Q: What does r2SCAN give for BaNb2O6 (space group P4)?
A: The volume is 14.1 Å^3/atom.
Experiment gives BaNb2O6 (P21/c) a volume of 13.86 Å³/atom (diffraction).

Q: What does PET-OMat-S (machine-learned potential) give for Ag3Sb (space group Pm-3m)?
A: The volume is 19.7 Å^3/atom.
In experiments on Ag3Sb (Pmm2), the volume is 18.69 Å³/atom (diffraction).

Q: What does MACE-MPA-0 (machine-learned potential) give for Co2PtNi (space group Cmmm)?
A: The volume is 12.4 Å^3/atom.

Q: What does LDA give for platinum (space group Fm-3m)?
A: The volume is 14.7 Å^3/atom.
In the lab, it shows a volume of 15.08 Å³/atom (diffraction).

Q: What does r2SCAN+D4 give for boehmite (aluminium oxyhydroxide) (space group Cmc21)?
A: The volume is 7.9 Å^3/atom.
Experimentally, it has a volume of 8.16 Å³/atom (diffraction).

Task: estimate the r2SCAN+rVV10 result for BeMn2N3 (space group I-4m2).
Answer: volume 9.5 Å^3/atom

Task: estimate the r2SCAN+rVV10 result for CaSi5P5F2 (space group R3m).
Answer: volume 19.0 Å^3/atom

Q: What does EAM (force field) give for hcp magnesium metal (+1.5% (10-10) biaxial strain)?
A: The volume is 23.4 Å^3/atom.
Measurements on unstrained Mg (P63/mmc) find a volume of 23.24 Å³/atom (diffraction).

Q: What does r2SCAN give for SrIrP (space group P213)?
A: The volume is 21.3 Å^3/atom.

Q: What does r2SCAN+U give for FeAlF5 (space group Immm)?
A: The volume is 11.8 Å^3/atom.
In experiments on it, the volume is 11.71 Å³/atom (diffraction).

Q: What does r2SCAN give for Y5Se7 (space group C2/m)?
A: The volume is 26.0 Å^3/atom.

Task: estimate the r2SCAN result for Cd2Re6O3N9 (space group R3).
Answer: volume 12.6 Å^3/atom

Q: What does r2SCAN+rVV10 give for BaSnS2 (space group P21/c)?
A: The volume is 28.0 Å^3/atom.
As measured, BaSnS2 (P21/c) has a volume of 28.57 Å³/atom (diffraction).

Task: estimate the WC result for Al3GaO6 (space group Cm).
Answer: volume 9.8 Å^3/atom

Task: estimate the PBE+D3(BJ) result for VSnS4 (space group P-3m1).
Answer: volume 19.6 Å^3/atom

Q: What does r2SCAN give for NdNiSb (space group P63mc)?
A: The volume is 22.6 Å^3/atom.

Q: What does PET-OMat-S (machine-learned potential) give for w-aluminum nitride (at p = 8 GPa)?
A: The volume is 10.2 Å^3/atom.
Experiment gives AlN (P63mc) at ambient pressure a volume of 10.43 Å³/atom (diffraction).

Q: What does r2SCAN give for RbCuO (space group I4/mmm)?
A: The volume is 21.8 Å^3/atom.
Experiment gives it a volume of 22.04 Å³/atom (diffraction).

Q: What does r2SCAN+rVV10 give for Cs6PtS2 (space group Pnma)?
A: The volume is 38.6 Å^3/atom.

Task: estimate the PET-OMAD-S (machine-learned potential) result for Si2GeC (space group P-4m2).
Answer: volume 15.0 Å^3/atom

Task: estimate the PBE result for CaGeB3 (space group Cmmm).
Answer: volume 13.5 Å^3/atom

Q: What does r2SCAN+D3(BJ) give for B2NP (space group Cm) (uniaxial strain ∥ [010]: +0.75%)?
A: The volume is 9.6 Å^3/atom.

Task: estimate the optB86b-vdW result for KOH·4H2O (space group Cm).
Answer: volume 8.1 Å^3/atom
When KH9O5 (P21/c) is measured, the volume is 9.34 Å³/atom (diffraction).

Q: What does r2SCAN+rVV10 give for Na3Ni5O10Br2 (space group P1)?
A: The volume is 14.4 Å^3/atom.

Task: estimate the r2SCAN result for LaPtSb (space group F-43m).
Answer: volume 26.7 Å^3/atom

Q: What does r2SCAN give for C15 TiCo2 (space group Fd-3m)?
A: The volume is 12.5 Å^3/atom.
Experiment gives it a volume of 12.55 Å³/atom (diffraction).

Task: estimate the SevenNet-0 (machine-learned potential) result for bcc zirconium.
Answer: volume 23.1 Å^3/atom
Measurements on Zr (Im-3m) find a volume of 23.72 Å³/atom (diffraction).

Task: estimate the PBEsol result for Zr2Ag (space group I4/mmm).
Answer: volume 20.6 Å^3/atom
In the lab, it shows a volume of 21.08 Å³/atom (diffraction).

Task: estimate the PBE result for SmZn2Ge2 (space group I4/mmm).
Answer: volume 19.4 Å^3/atom

Q: What does r2SCAN give for Cs2NaLuF6 (space group Fm-3m)?
A: The volume is 18.0 Å^3/atom.

Q: What does revPBE give for hcp Hf (space group P63/mmc)?
A: The volume is 22.8 Å^3/atom.
In experiments on it, the volume is 22.35 Å³/atom (diffraction).

Q: What does r2SCAN give for Sr2LuPaO6 (space group P21/c)?
A: The volume is 15.0 Å^3/atom.